[GGA-PBEsol] HgCu₂GeSe₃Te (Cm), +1.2% uniaxial strain parallel to [010]: DOS within ~0.2 eV of EF = 0.073 states/eV per atom, strain energy Es = 0.642 meV atom⁻¹, uniaxial stress (tension positive) = 0.694 GPa
[r²SCAN] Nb₂O₂F₃ (C2/c): G = 54.7 GPa, Young's modulus E = 140 GPa, Poisson ratio = 0.28, density = 5.05 g/cc, bulk modulus of elasticity = 102 GPa, universal elastic anisotropy index = 3.0
[r²SCAN] Ti2FeCoIr2In2 (P-4m2): 3d-projected local density of states at the Fermi level per eV per titanium atom = 0.39, 3d-projected local density of states at the Fermi level per eV per iron atom = 1.33, 3d-projected local density of states at the Fermi level per eV per cobalt atom = 0.30, 5d-projected local density of states at the Fermi level per eV per iridium atom = 0.30, 5s-projected local density of states at the Fermi level per eV per indium atom = 0.023, 5p-projected local density of states at the Fermi level per eV per indium atom = 0.17
[r2SCAN+rVV10] HfSiSe (P4/nmm), (001) surface (remark: on (001), next to Hf and Se): dissociative adsorption barrier of gas-phase H₂ with the functional used in this calculation = 2.00 eV, transition state energy ETS of H₂ cleavage (this trial's XC functional) = 2.00 eV, E_ads(dissociated H₂, adjacent fragments, this run's functional) = 1.73 eV
[PET-OMAD-S (machine-learned potential)] CdCu₂GeTe₂Se₂ (C2): lowest q = 0 optical phonon frequency ν_opt (minus sign if imaginary) = 41.03 cm-1
[r²SCAN] Al₁₈Mo₂Mg₃ (Fd3̄m): average linear CTE at 100 K = 6.5 ppm/K, average linear CTE at 200 K = 11.2 ppm/K, average linear CTE at 300 K = 12.6 ppm/K, average linear CTE at 400 K = 13.3 ppm/K, average linear CTE at 500 K = 13.6 ppm/K, average linear CTE at 700 K = 13.8 ppm/K
[r2SCAN with HSE06 band edges] WMg₃N₄ (Pmn2₁), V_Mg center, Wyck. 2a, frac. coords. 0 0.16 0, most defect-favoring growth limit: formation energy ΔEf with the Fermi level at the center of the bandgap = 3.73 eV
[r2SCAN+U+rVV10] K2PbVCl6 (P-1): ΔE_hull = 47 meV atom⁻¹, density = 3.30 g/cc, energy of formation including the spin-orbit interaction = -1.742 eV/atom
[HSE] monoclinic zirconia, Ga_Zr-Hf_Zr associate: (0/−1) level relative to the valence band maximum = 0.78 eV, (0/−1) level's depth below the conduction band minimum = 4.43 eV
[M06-SX] bismuth oxide (Bi₂O₃) (P4̄2₁c): computed E_gap = 3.07 eV [measured: band gap = 2.58 eV (β, tetragonal)]
[HSE] ordered Hg₀.₂₅Zn₀.₇₅Te (Pmn2₁), F_Te center, Wyckoff site 2a, x = 0, y = 0.82, z = 0.86: (+1/−1) level relative to the valence band maximum = 0.85 eV, (+1/−1) level's depth below the conduction band minimum = 0.79 eV
[HSE] KAgZnTe2 (I-4m2): highest Γ-point phonon frequency without LO–TO splitting (HSE06) = 160 cm-1, band strength A of the most intense infrared absorption with the HSE06 hybrid functional = 412 km/mol per formula unit, HSE06 total integrated infrared absorption intensity per unit volume = 4.41 km/mol per Å³, HSE06 intensity of the strongest IR band as a share of the total IR intensity = 62 %, position of the strongest IR peak (HSE06) = 95 cm-1
[r²SCAN] Cu2Sb-type MnAlGe (P4/nmm), neutral Mn vacancy, Mn-rich: defect formation energy without geometry optimisation = 0.93 eV, Δμ_tot = -1.9 Bohr magnetons
[r²SCAN] Ga₂PtPd₆ (Fmmm): ⟨ε2^inter⟩ (800–2500 nm) = 37
[r²SCAN] nickel orthotellurate (Ni₃TeO₆) (Ia3̄): average volume per atom = 10.7 A^3/atom [measured: Ni3TeO6 (R3): volume = 10.37 Å³/atom (292 K, diffraction)]
[r2SCAN+rVV10] layered double perovskite CdCs₄Sb₂Cl₁₂: elastic constant C11 = 28.4 GPa, elastic constant C12 = 11.6 GPa, elastic constant C13 = 13.0 GPa, elastic constant C33 = 36.3 GPa, elastic constant C44 = 10.1 GPa, elastic constant C14 = 0.0 GPa
[r2SCAN+rVV10] C₅H₃Br₂Cl₂HgN (P2₁/c): average volume of mercury atoms by Bader partitioning = 23.3 Å3, average volume of carbon atoms by Bader partitioning = 9.6 Å3, average volume of nitrogen atoms by Bader partitioning = 14.6 Å3, average volume of hydrogen atoms by Bader partitioning = 6.0 Å3, average volume of bromine atoms by Bader partitioning = 36.7 Å3, average volume of chlorine atoms by Bader partitioning = 30.1 Å3
[r²SCAN] Mn₂CrV₃ (P4/mmm): electronic density of states at the Fermi level N(EF) = 0.40 per eV per atom
[r2SCAN+U] CaVAs₂O₈ (C2/m): elastic constant C11 = 101 GPa, elastic constant C12 = 55.8 GPa, elastic constant C13 = 31.3 GPa, elastic constant C22 = 221 GPa, elastic constant C23 = 54.8 GPa, elastic constant C33 = 107 GPa
[GGA-PBEsol] bismuth antimonate (BiSbO₄) (Cm): modulus of rigidity (Hill average) = 37.01 GPa, E_Hill = 98.75 GPa, Poisson's ratio (Hill) = 0.334, isotropic aggregate VP = 4.538 km/s, polycrystalline transverse sound velocity = 2.265 km/s
[r²SCAN] NiYbC₂ (Amm2): number of 2p electrons per carbon atom in filled states = 3.2, band center ε_2p − EF of occupied C states = -5.40 eV
[r2SCAN+rVV10] C₅H₄NO₃PSn (P2₁/c): minimum H–C interatomic distance = 1.08 angstrom, minimum N–C interatomic distance = 1.33 angstrom, C–C nearest-neighbor distance = 1.39 angstrom, minimum P–O interatomic distance = 1.52 angstrom, minimum Sn–O interatomic distance = 2.11 angstrom
[r2SCAN+SOC] Ag2MgSiSe3S (Cm), electrons: 900 K Seebeck coefficient when doped to 1e+18 carriers per cubic centimeter = -432 μV/K, 900 K Seebeck coefficient when doped to 1e+19 carriers per cubic centimeter = -240 μV/K, 900 K Seebeck coefficient when doped to 1e+20 carriers per cubic centimeter = -91 μV/K
[MN12-L] ordered MgHfAs₀.₅P₁.₅ (Pm): DOS within ~0.2 eV of EF = 0.107 states/eV per atom